CoGe [P6/mmm] / DFT-r2SCAN / calculated electronic band gap: 0.0 eV; vs experiment: CoGe (P213): band gap 0 eV (metallic, no gap)